Computed values

When hexagonal RhPb in P6/mmm, #191 is calculated with r2SCAN, the formation enthalpy is -0.1 eV/atom. As measured, it has a formation enthalpy of -33 kJ/mol (high-temperature direct synthesis calorimetry).

When monoclinic Ca2TiTaO6 in P21/c, #14 is calculated with r2SCAN, the formation enthalpy is -3.3 eV/atom.

When Y5Ac4Rh3Au3 in R3 is calculated with r2SCAN, the formation enthalpy is -0.7 eV/atom.

We ran r2SCAN on GdNb2B6 in P6/mmm and found that its formation enthalpy is -0.8 eV/atom.

We ran r2SCAN on monoclinic Co3RuSb8 in P2/m, #10 and found that its formation enthalpy is -0.1 eV/atom.

When rhombohedral ordered AlP0.25As0.75 in R3m, #160 is calculated with PBEsol, the formation enthalpy is -0.5 eV/atom.

We ran r2SCAN+rVV10 on SrZn2N2 in P-3m1 and found that its formation enthalpy is -0.5 eV/atom.

When Ag3SBr3Cl in C2 (no spin) is calculated with r2SCAN+rVV10, the formation enthalpy is -0.4 eV/atom.

When TlSc(SO4)2 in P-3m1 is calculated with r2SCAN+rVV10, the formation enthalpy is -2.0 eV/atom.

When MgPt3B in P-62m is calculated with r2SCAN, the formation enthalpy is -0.6 eV/atom.

We ran r2SCAN on rhombohedral YOCl in R-3m, #166 and found that its formation enthalpy is -3.4 eV/atom. Experiment gives YOCl (P4/nmm) a formation enthalpy of -1020 kJ/mol (powder, 298 K, oxide melt drop solution calorimetry).

When tetragonal Sr2NiO4 in I4/mmm, #139 is calculated with r2SCAN+U, the formation enthalpy is -2.2 eV/atom.

We ran r2SCAN on tetragonal TiV2Mn2 in P4/nmm, #129 and found that its formation enthalpy is -0.1 eV/atom.

We ran r2SCAN+rVV10 on orthorhombic Ag2BaSnSe4 in I222, #23 and found that its formation enthalpy is -0.9 eV/atom.

When Rb2MnTiBr6 in Pmma is calculated with r2SCAN+U+rVV10, the formation enthalpy is -1.6 eV/atom.

We ran r2SCAN on orthorhombic AgOsO2Cl2 in Amm2, #38 and found that its formation enthalpy is -0.8 eV/atom.

When tetragonal HoCoIn5 in P4/mmm, #123 is calculated with r2SCAN, the formation enthalpy is -0.3 eV/atom.

We ran r2SCAN on AgCuF4 in P-1 and found that its formation enthalpy is -1.6 eV/atom.

When tetragonal K2Ba2OTe2 in I4/mmm, #139 is calculated with r2SCAN+rVV10, the formation enthalpy is -1.9 eV/atom.

When rhombohedral Be12C3N4 in R3, #146 is calculated with r2SCAN, the formation enthalpy is -0.7 eV/atom.

When full-Heusler Fe2TiGe in Fm-3m is calculated with r2SCAN, the formation enthalpy is -0.3 eV/atom.

We ran PBE on hexagonal HoAu3 in P63/mmc, #194 and found that its formation enthalpy is -0.7 eV/atom.

We ran PBEsol on cubic TaW2Mo in F-43m, #216 and found that its formation enthalpy is -0.1 eV/atom.

We ran r2SCAN on tetragonal Tc2Al in I4/mmm, #139 and found that its formation enthalpy is -0.5 eV/atom.

When orthorhombic ordered SrZr0.5Ti0.5O3 in Pmm2, #25 is calculated with rSCAN (remark: doubtful: it includes the strain energy of another functional's geometry), the formation enthalpy is -3.5 eV/atom.

We ran r2SCAN+rVV10 on NbMo4B2As in I4/mcm and found that its formation enthalpy is -0.4 eV/atom.

When rhombohedral Pb2GaNbO6 in R32, #155 (nonmagnetic calculation) is calculated with r2SCAN, the formation enthalpy is -2.0 eV/atom.

When hexagonal ordered Ge0.75Si0.25 in P-6m2, #187 is calculated with PET-OMat-S (machine-learned potential), the formation enthalpy is 0.0 eV/atom.

We ran r2SCAN on GdZnSn2 in P4/nmm and found that its formation enthalpy is -0.5 eV/atom.

When monoclinic NaFe2F5 in P21/m, #11 is calculated with PBE, the formation enthalpy is -2.1 eV/atom.

We ran HSE06 on orthorhombic Na2PdH3 in Cmmm, #65 and found that its formation enthalpy is -0.3 eV/atom.

When hexagonal Zr5Ga3H in P63/mcm, #193 is calculated with r2SCAN, the formation enthalpy is -0.6 eV/atom.